Simulation summary

crystal	symmetry	system	functional	remark	result	experiment
Ag₂RbPS₄	I-42m	-	HSE06	-	calculated band gap 2.3 eV	-
BiPSeS3	P-1	-	r2SCAN+D4	-	static dielectric constant 20	-
SnAgAuPd₂	P3m1	-	PBEsol	-	lowest optical phonon at the zone centre (negative if imaginary) 76.33 cm⁻¹	-
VHfGe	I4/mmm	-	r²SCAN	-	shear modulus 86 GPa; Young's modulus 220 GPa	-
WCoMg₂O₆	R3	-	r2SCAN+U	-	volume 11 Å³/atom	-
LiNa₂PO₄	I-4	-	r2SCAN+rVV10	without LO-TO splitting	highest zone-center phonon frequency 1018 cm-1	-
NaSbO3	Imma	-	r²SCAN	-	volume 11 Å³/atom	NaSbO3 (R-3): volume 12.92 Å³/atom (diffraction)
WS₂ containing 10^20.3 Nb atoms/cm³, grown at 1100 °C and anion richness 0.76 (0 = anion-poor, 1 = anion-rich)	-	-	HSE06 defect energies with mass action	in holes, at the solubility limit	log10 of the doping limit per cm³ 20.63	-
PtGa2MoO6	Cmmm	double counting: following, kelvin: 600	PBEsol+DMFT at 600 K	-	magnetic ions' share of the states at the poorer edge of the gap by DMFT, taken as 0 if there is no gap or a wide band sets it 0.0 %	-
half-Heusler lithium zinc arsenide	-	-1% biaxial strain parallel to (001)	PBEsol	-	energy relative to the unstrained cell 1.405 meV/atom; mean in-plane stress, positive in tension -1.269 GPa	-
CuSrLi₃N₂	I4₁md	-	r²SCAN	-	volume 13 Å³/atom	-
sodium metaborate	P2₁/c	-	r²SCAN	-	density 2.49 g/cm³; energy above competing phases 32 meV/atom; cohesive energy 5.64 eV/atom	NaBO2 (hexagonal, R-3c): density 2.464 g/cm³
alpha-aluminum trifluoride	-	+3% biaxial strain parallel to (0001)	PET-OMat-S (machine-learned potential)	doubtful	volume 12 Å³/atom	unstrained AlF3 (R-3c): volume 10.92 Å³/atom (diffraction)
2H-ScCuO2	P63/mmc	-0.8% biaxial strain in the (0001) plane	PBE	-	static dielectric constant 14	-
USeS	Pnma	-	r²SCAN	-	volume 22 Å³/atom	-
ZrC	Fm-3m	on the lattice of TaC	PBEsol	-	mean distance to the nearest neighbour 2.220 Å; mean distance from the Zr site to its 6 nearest neighbours 2.220 Å	-
zinc blende cadmium(II) telluride	F-43m	under an applied pressure of 2 GPa	PBE+D3	-	calculated smallest direct gap 0.881 eV	CdTe (F-43m) at ambient pressure: band gap 1.49 eV (300 K)
Ca2ScSbO6	R3	-	G0W0 with spin-orbit coupling	-	calculated band gap 6.7 eV	-
zinc-blende AlAs	F-43m	+4.5% uniaxial strain along [001]	GFN1-xTB (tight binding)	-	energy relative to the unstrained cell 7.077 meV/atom; uniaxial stress, positive in tension 2.489 GPa	-
SrAg₂SiSe₄	I222	-	r²SCAN	-	formation energy -0.9 eV/atom	-
phase III nitrate of potash	-	-	HSE06	-	formation energy -1.0 eV/atom	KNO3 (Pnma): formation enthalpy -494.63 kJ/mol (298.15 K)
iron diboride	P6/mmm	-	r²SCAN	-	volume 8 Å³/atom	volume 8.12 Å³/atom (diffraction)
SCl₅F	P-43m	-	r2SCAN+D4	-	formation energy -0.4 eV/atom	-
ZrLi₂TeO₆	R3	-	r2SCAN, an upper bound	-	depth of the polar well 2.5 meV per atom; barrier to reversing the polarisation 5.2 meV per atom	-